Calculated properties

optB88-vdW gives rock salt LaTe a G_iso of 22.3 GPa, a Young's modulus (isotropic average) of 59.2 GPa, a polycrystalline Poisson's ratio ν of 0.328, a C11 of 148 GPa, a C12 of 12.2 GPa and a C13 of 12.2 GPa.

r2SCAN+D3 gives cyanospinel K2Cd(CN)4 a G_iso of 2.59 GPa, a Young's modulus (isotropic average) of 7.40 GPa, a polycrystalline Poisson's ratio ν of 0.429, a C11 of 22.1 GPa, a C12 of 15.1 GPa and a C13 of 15.1 GPa.

optB88-vdW gives CoP3 (Im-3) a G_iso of 117 GPa, a Young's modulus (isotropic average) of 275 GPa, a polycrystalline Poisson's ratio ν of 0.181, a C11 of 311 GPa, a C12 of 60.1 GPa and a C13 of 60.1 GPa.

Measurements on SmS (Fm-3m) find a shear modulus of 36.5 GPa (NaCl type, polycrystal), a Young's modulus of 88.18 GPa (NaCl type, polycrystal), a Poisson's ratio of 0.208 (NaCl type, polycrystal), a C11 of 122 GPa and a C12 of 11.2 GPa. r2SCAN+rVV10 predicts that rock-salt SmS (Fm-3m) (4f electrons in the valence) has a G_iso of 43.5 GPa, a Young's modulus (isotropic average) of 105 GPa, a polycrystalline Poisson's ratio ν of 0.210, a C11 of 163 GPa, a C12 of 9.5 GPa and a C13 of 9.5 GPa.

Experimentally, Tm (P63/mmc) has a shear modulus of 30.5 GPa (hexagonal), a Young's modulus of 74 GPa (hcp, 300 K), a Poisson's ratio of 0.213 (hcp), a C11 of 92.5 GPa (ultrasonic velocities at room temperature) and a C12 of 33.5 GPa (ultrasonic velocities at room temperature). MS2 gives hcp Tm (P63/mmc) a G_iso of 33.6 GPa, a Young's modulus (isotropic average) of 81.7 GPa, a polycrystalline Poisson's ratio ν of 0.217, a C11 of 93.4 GPa, a C12 of 26.5 GPa and a C13 of 24.1 GPa.

r2SCAN0 predicts that Na3Li(SO4)2·6H2O (R3c) has a G_iso of 16.6 GPa, a Young's modulus (isotropic average) of 42.9 GPa, a polycrystalline Poisson's ratio ν of 0.293, a C11 of 59.0 GPa, a C12 of 24.0 GPa and a C13 of 21.3 GPa.

In experiments on Mn2SiO4 (Pnma), the shear modulus is 54.6 GPa (ultrasonic resonance) and the Poisson's ratio is 0.315 (300 K, isotropic, derived from measured elastic moduli). DFT (PBEsol) predicts that tephroite (Mn2SiO4) has a G_iso of 42.7 GPa, a Young's modulus (isotropic average) of 115 GPa, a polycrystalline Poisson's ratio ν of 0.347, a C11 of 153 GPa, a C12 of 91.6 GPa and a C13 of 86.0 GPa.

Measurements on HfC (Fm-3m) find a shear modulus of 193 GPa (B1 NaCl), a Young's modulus of 424 GPa (rock salt), a Poisson's ratio of 0.18 (298 K), a C11 of 500 GPa (B1 NaCl, 298 K) and a C12 of 114 GPa (B1 NaCl, 298 K). r2SCAN+D3 gives NaCl-type HfC a G_iso of 199 GPa, a Young's modulus (isotropic average) of 472 GPa, a polycrystalline Poisson's ratio ν of 0.185, a C11 of 535 GPa, a C12 of 108 GPa and a C13 of 108 GPa.

When K2SO4 (Pnma) is measured, the shear modulus is 17.4 GPa, the Young's modulus is 44.1 GPa and the Poisson's ratio is 0.27. r2SCAN+D4 gives K2SO4 (Pnma) a G_iso of 19.9 GPa, a Young's modulus (isotropic average) of 50.5 GPa, a polycrystalline Poisson's ratio ν of 0.269, a C11 of 67.7 GPa, a C12 of 24.6 GPa and a C13 of 23.1 GPa.

RPBE gives AuIn2 (Fm-3m) a G_iso of 16.6 GPa, a Young's modulus (isotropic average) of 44.5 GPa, a polycrystalline Poisson's ratio ν of 0.336, a C11 of 66.0 GPa, a C12 of 35.0 GPa and a C13 of 35.0 GPa.

DFT-LDA gives scheelite-type BaMoO4 (I41/a) a G_iso of 26.6 GPa, a Young's modulus (isotropic average) of 71.1 GPa, a polycrystalline Poisson's ratio ν of 0.336, a C11 of 109 GPa, a C12 of 70.5 GPa and a C13 of 52.5 GPa.

Experimentally, NiSi (Pnma) has a Young's modulus of 132 GPa (average in polycrystalline thin film). MS2 gives B31 NiSi a G_iso of 89.3 GPa, a Young's modulus (isotropic average) of 230 GPa, a polycrystalline Poisson's ratio ν of 0.288, a C11 of 287 GPa, a C12 of 178 GPa and a C13 of 96.2 GPa.